Computed values

- magnesium rhodium zinc silicide (Mg2Rh5ZnSi2) [#127]: r²SCAN energy above the convex hull 24 meV atom⁻¹, cohesive energy (E_coh) 4.88 eV atom⁻¹, electronic density of states at the Fermi level N(E_F) 0.27 per eV per atom, unrenormalised electronic heat capacity coefficient 6.4 mJ/(mol K²), theoretical density 7.86 g/cm³
- MnNiAl2 [P4/mmm]: PBEsol, quasi-harmonic to first order, at constant pressure, with the electrons' part, if any C_p at 300 K (PBEsol) 90.8 J/(mol K)
- bismuth tin selenide (Bi6SnSe10) [#166]: r2SCAN+rVV10 S_vib at 50 K 144 J/(mol K), S_vib at 100 K 348 J/(mol K), S_vib at 200 K 612 J/(mol K), S_vib at 298 K 775 J/(mol K), S_vib at 600 K 1068 J/(mol K), S_vib at 1000 K 1284 J/(mol K)
- nickel thorium chloride (NiTh6Cl15) [#229]: r2SCAN+rVV10 energy above the convex hull 44 meV atom⁻¹, cohesive energy (E_coh) 5.05 eV atom⁻¹, electronic density of states at the Fermi level N(E_F) 0.20 per eV per atom, unrenormalised electronic heat capacity coefficient 10.6 mJ/(mol K²), theoretical density 4.79 g/cm³, formation energy with SOC -2.198 eV atom⁻¹
- V2Ni3Pd4 intermetallic [#12]: r²SCAN energy above the convex hull 72 meV atom⁻¹, cohesive energy (E_coh) 4.58 eV atom⁻¹, electronic density of states at the Fermi level N(E_F) 0.84 per eV per atom, unrenormalised electronic heat capacity coefficient 17.73 mJ/(mol K²), theoretical density 10 g/cm³
- MgRbBO3 [#198]: r²SCAN S_vib at 50 K 10.8 J/(mol K), S_vib at 100 K 36.0 J/(mol K), S_vib at 200 K 84.0 J/(mol K), S_vib at 298 K 121.8 J/(mol K), S_vib at 600 K 204.6 J/(mol K), S_vib at 1000 K 274.2 J/(mol K)
- Ru2CaSiGe [#107]: PBEsol+DMFT electronic specific-heat coefficient γ 4.350 mJ/(mol K²)
- Mg3Cu2Ga4 [C2/m]: r²SCAN energy above the convex hull 50 meV atom⁻¹, cohesive energy (E_coh) 2.85 eV atom⁻¹, electronic density of states at the Fermi level N(E_F) 0.28 per eV per atom, unrenormalised electronic heat capacity coefficient 6.03 mJ/(mol K²), theoretical density 5.26 g/cm³
- β-Hg3K2Ge2S8: r2SCAN+rVV10 molar heat capacity at constant volume at 50 K 136 J/(mol K), molar heat capacity at constant volume at 100 K 230 J/(mol K), molar heat capacity at constant volume at 200 K 314 J/(mol K), molar heat capacity at constant volume at 298 K 344 J/(mol K), molar heat capacity at constant volume at 600 K 366 J/(mol K), molar heat capacity at constant volume at 1000 K 370 J/(mol K)
- thulium niobium oxide (TmNbO4) [#15]: r²SCAN molar heat capacity at constant volume at 50 K 17.4 J/(mol K), molar heat capacity at constant volume at 100 K 48.0 J/(mol K), molar heat capacity at constant volume at 200 K 90.0 J/(mol K), molar heat capacity at constant volume at 298 K 112.8 J/(mol K), molar heat capacity at constant volume at 600 K 138.0 J/(mol K), molar heat capacity at constant volume at 1000 K 145.2 J/(mol K)
- AlGaNb2Ti4H2 [#5]: a learned potential, harmonic, on a structure that the potential relaxed and DFT didn't MLIP ratio of the top to the bottom of the first phonon gap (1 if gapless) 2.86, zero-point energy from a machine-learned potential 78.4 meV atom⁻¹, harmonic lattice entropy at 298 K from ML force field phonons 225 J/(mol K)
- manganese iron ruthenium nitride (Mn2FeRuN4) [#1]: r²SCAN energy above the convex hull 166 meV atom⁻¹, cohesive energy (E_coh) 4.74 eV atom⁻¹, electronic density of states at the Fermi level N(E_F) 0.45 per eV per atom, unrenormalised electronic heat capacity coefficient 8.56 mJ/(mol K²), theoretical density 6.16 g/cm³
- hafnium nickel telluride (HfNi2Te3) [#12], (001) facet, 7.1 Å film: PBEsol+DMFT electronic specific-heat coefficient γ 21.120 mJ/(mol K²)
- VTi2Si2Ge [#65]: PBEsol+DMFT electronic specific-heat coefficient γ 10.014 mJ/(mol K²)
- Sc2MgCBi [P4/mmm]: r²SCAN energy above the convex hull 16 meV atom⁻¹, cohesive energy (E_coh) 4.54 eV atom⁻¹, electronic density of states at the Fermi level N(E_F) 0.37 per eV per atom, unrenormalised electronic heat capacity coefficient 4.40 mJ/(mol K²), theoretical density 5.99 g/cm³, formation energy with SOC -0.587 eV atom⁻¹
- SrPdAg4 [F-43m]: r²SCAN energy above the convex hull 101 meV atom⁻¹, cohesive energy (E_coh) 3.07 eV atom⁻¹, electronic density of states at the Fermi level N(E_F) 0.24 per eV per atom, unrenormalised electronic heat capacity coefficient 3.42 mJ/(mol K²), theoretical density 8.62 g/cm³
- PdAgO2 [P2/m], (001) surface, 19.6 Å film: PBEsol+DMFT electronic specific-heat coefficient γ 8.084 mJ/(mol K²)
- titanium boride (TiB2) [#191], on the lattice of InB2: PBEsol+DMFT electronic specific-heat coefficient γ 1.260 mJ/(mol K²) [lab value: unstrained TiB2 (phase not stated): Sommerfeld coefficient 1.401 mJ/(mol K²) (traces of a second phase)]
- glassy ZnO–Ga2O3–In2O3 (88.3 mol% ZnO, 7.3 mol% Ga2O3, 4.5 mol% In2O3): r2SCAN+rVV10 (remark: a learned potential made the glass) S_vib at T = 300 K 2.79 k_B per atom, vibrational zero-point energy 59.3 meV atom⁻¹
- Mg2Ir5ZnB2 [P4/mbm]: r²SCAN energy above the convex hull 0.0 meV atom⁻¹, cohesive energy (E_coh) 5.79 eV atom⁻¹, electronic density of states at the Fermi level N(E_F) 0.30 per eV per atom, unrenormalised electronic heat capacity coefficient 7.0 mJ/(mol K²), theoretical density 14.15 g/cm³, formation energy with SOC -0.485 eV atom⁻¹
- indium chromium chloride (In3Cr2Cl7) [#12]: r2SCAN+U+rVV10 energy above the convex hull 24 meV atom⁻¹, electronic density of states at the Fermi level N(E_F) 0.07 per eV per atom, unrenormalised electronic heat capacity coefficient 2.0 mJ/(mol K²), theoretical density 3.85 g/cm³
- Y2Co3Al [R-3m]: r²SCAN energy above the convex hull 48 meV atom⁻¹, cohesive energy (E_coh) 4.55 eV atom⁻¹, electronic density of states at the Fermi level N(E_F) 0.66 per eV per atom, unrenormalised electronic heat capacity coefficient 9.42 mJ/(mol K²), theoretical density 6.28 g/cm³
- IrPd2Pt9 intermetallic [#123]: r²SCAN energy above the convex hull 28 meV atom⁻¹, cohesive energy (E_coh) 5.53 eV atom⁻¹, electronic density of states at the Fermi level N(E_F) 1.75 per eV per atom, unrenormalised electronic heat capacity coefficient 49.6 mJ/(mol K²), theoretical density 19.79 g/cm³, formation energy with SOC 0.001 eV atom⁻¹
- amorphous Ge20Si12As5Se63: r2SCAN+rVV10 (remark: a learned potential made the glass) S_vib at T = 300 K 4.56 k_B per atom, vibrational zero-point energy 32.3 meV atom⁻¹
- nickelskutterudite (NiAs3) [Im-3]: r²SCAN energy above the convex hull 18 meV atom⁻¹, cohesive energy (E_coh) 3.51 eV atom⁻¹, electronic density of states at the Fermi level N(E_F) 0.59 per eV per atom, unrenormalised electronic heat capacity coefficient 5.60 mJ/(mol K²), theoretical density 6.50 g/cm³ [lab value: density 6.43 g/cm³ (skutterudite)]
- IrPaPO [#129]: r²SCAN energy above the convex hull 12 meV atom⁻¹, cohesive energy (E_coh) 7.02 eV atom⁻¹, electronic density of states at the Fermi level N(E_F) 0.47 per eV per atom, unrenormalised electronic heat capacity coefficient 4.48 mJ/(mol K²), theoretical density 13.09 g/cm³, formation energy with SOC -2.092 eV atom⁻¹
- amorphous Sn39In24Ga21Zn16 oxide: r2SCAN+rVV10 (remark: a learned potential made the glass) S_vib at T = 300 K 2.49 k_B per atom, vibrational zero-point energy 65.8 meV atom⁻¹
- YPdCuSn2 intermetallic [#119]: r²SCAN energy above the convex hull 90 meV atom⁻¹, cohesive energy (E_coh) 4.25 eV atom⁻¹, electronic density of states at the Fermi level N(E_F) 0.35 per eV per atom, unrenormalised electronic heat capacity coefficient 4.10 mJ/(mol K²), theoretical density 7.78 g/cm³, formation energy with SOC -0.520 eV atom⁻¹
- yttrium nitride (Y5N) [#166]: a learned potential, harmonic, on a structure that the potential relaxed and DFT didn't MLIP ratio of the top to the bottom of the first phonon gap (1 if gapless) 1.034, zero-point energy from a machine-learned potential 31.1 meV atom⁻¹, harmonic lattice entropy at 298 K from ML force field phonons 209.4 J/(mol K)
- Fe2Al3Ga intermetallic [#227]: PBEsol+DMFT (remark: doubtful: the k-mesh, or the interpolation on it, may be too coarse) electronic specific-heat coefficient γ 18.702 mJ/(mol K²)
- LaSeS [#139]: r²SCAN energy above the convex hull 49 meV atom⁻¹, cohesive energy (E_coh) 5.19 eV atom⁻¹, electronic density of states at the Fermi level N(E_F) 0.17 per eV per atom, unrenormalised electronic heat capacity coefficient 1.17 mJ/(mol K²), theoretical density 5.71 g/cm³
- RuGa2 intermetallic [#70]: PET-OMAD-S (machine-learned potential) lowest zone-center optical phonon frequency (negative if imaginary) 73.08 cm^-1, mean linear expansion coefficient α at 300 K 11.52 ppm/°C, Grüneisen γ(300 K) 1.996, heat capacity at constant pressure (300 K) 71.70 J/(mol K), entropy at 298.15 K 93.84 J/(mol K) [lab value: heat capacity 72.15 J/(mol K) (polycrystal, 300 K, laser flash)]